First-principles data

When recoil-free γ-ray resonance absorption by iridium-193 in orthorhombic Ir1 Sr5 (space group No. 51) is calculated with DFT-r2SCAN, the Ir IS vs. Ir metal is 1.95 mm/s.
When marcasite iron disulfide (under 8 GPa) is calculated with DFT-r2SCAN, the compression modulus is 193 GPa. As measured, FeS2 (Pnnm) has a bulk modulus of 146.5 GPa (powder, high-pressure X-ray diffraction).
We ran DFT-r2SCAN on the (001) surface of V9S8 (space group P1) (ending in V2S2 over S) and found that its work function is 4.00 eV.
We ran DFT-r2SCAN on tetragonal Eu1 Ge3 Pt1 (space group No. 107) and found that its λ at the reflectance dip is 500 nm and its reflectivity at the dip is 49 %.
We ran DFT-r2SCAN on tetragonal La5 S8 Tl1 (space group No. 82) and found that its n-type DOS effective mass is 1.0 m_0, its conduction-band effective DOS at room temperature is 2.7e+19 per cm³, its energy offset of the second conduction band from the first is 0.22 eV, its hole effective mass is 0.96 m_0, its density-of-states mass m$_{d}$* for holes is 1.5 m_0 and its N$_{V}$ (300 K) is 4.6e+19 per cm³.
We ran r²SCAN+U on trigonal Cs1 F6 Mn1 Pu1 (space group No. 149) and found that its magnitude of C$_{Q}$(Mn) is 6.47 MHz, its highest NQR transition frequency for Mn is 1.85 MHz, its EFG tensor eigenvalue V$_{zz}$ for F is 2.76 ×10²¹ V/m² and its F quadrupolar asymmetry parameter η$_{Q}$ is 0.72.
We ran DFT-r2SCAN on Y3Ru2Au (space group P4/mmm) and found that its EFG tensor eigenvalue V$_{zz}$ for Ru is 3.35 ×10²¹ V/m², its Ru quadrupolar asymmetry parameter η$_{Q}$ is 0.00, its magnitude of C$_{Q}$(Ru) is 37.3 MHz and its highest NQR transition frequency for Ru is 11.2 MHz.
When Sc6N (space group P-31m) is calculated with DFT-HSE06 (remark: doubtful: it includes the strain energy of another functional's geometry), the formation enthalpy is -0.54 eV/atom.
When MnPd4Ni (space group P-1) is calculated with DFT-PBEsol, the density is 10.88 g/cc, the mean nearest-neighbour (NN) spacing is 2.643 Å, the lattice parameter a is 4.698 Å, the b-axis length is 6.077 Å, the lattice constant c is 6.563 Å and the mean Ni-site bond distance (CN = 12) is 2.678 Å.
We ran SevenNet-0 (machine-learned potential) on monoclinic Lu1 O4 Sc1 (space group No. 8) and found that its softest optical mode frequency at q = 0 (negative if unstable) is 123.2 cm^-1.
When orthorhombic Pd5 Si4 Sr2 (space group No. 64) is calculated with DFT-r2SCAN, the reflectivity at 450 nm is 37 %, the reflectivity at 550 nm is 47 %, the reflectivity at 633 nm is 51 % and the reflectivity at 650 nm is 52 %.
When Fe2P-type barium chloride is calculated with r²SCAN+rVV10, the energy above the convex hull is 0.0 meV per atom, the cohesive energy per atom is 4.64 eV/atom and the density is 4.00 g/cc. As measured, BaCl2 (Pnma) has a cohesive energy of 312.1 kcal/mol (298 K) and a density of 3.856 g/cm³ (listed as specific gravity).
We ran r²SCAN+SOC on holes in Tl2PbZrSe4 (space group C2/c) (remark: The undoped crystal's own electrons and holes change the coefficient by 10 μV/K or more up to 10¹⁸ per cm³ at 900 K, and the second set's often at heavier doping and lower temperature too. Those values hang on the gap, and on giving electrons and holes the same relaxation time. r2SCAN usually makes a gap too narrow. HSE06 gives these bands a gap of 0.82 eV) and found that its maximum PF/τ at room temperature is 3.3 ×10¹⁰ W/(m K² s), its maximum PF/τ at 600 K is 8.4 ×10¹⁰ W/(m K² s) and its maximum PF/τ at 900 K is 15 ×10¹⁰ W/(m K² s).
We ran r²SCAN+U on orthorhombic Ba1 Co1 La2 O5 (space group No. 71) and found that its linear pressure coefficient of E$_{g}$ is -36.6 meV/GPa, its computed V(dE_g/dV) is 4.41 eV, its computed volume deformation potential of the minimum direct band gap is 4.30 eV, its volume dependence of the magnetic moment, ∂ln m/∂ln V is 0.04 and its bulk modulus is 120 GPa.
When scheelite-type thorium germanate (for T = 300 K) is calculated with DFT-r2SCAN, the a-axis lattice thermal conductivity of a single 100 nm grain is 5.4 W/mK, the lattice thermal conductivity along the b axis within a single 100 nm grain is 5.4 W/mK and the κ$_{L}$ ∥ c (within one 100 nm grain) is 4.6 W/mK.
We ran PBEsol+U on tetragonal spinel Cu$_{2}$GeO$_{4}$ and found that its wavenumber of the most intense infrared band is 659 cm^-1, its band strength A of the most intense IR absorption is 1807 km/mol, its total infrared intensity is 4151 km/mol and its highest infrared-active longitudinal optical mode frequency is 753 cm^-1.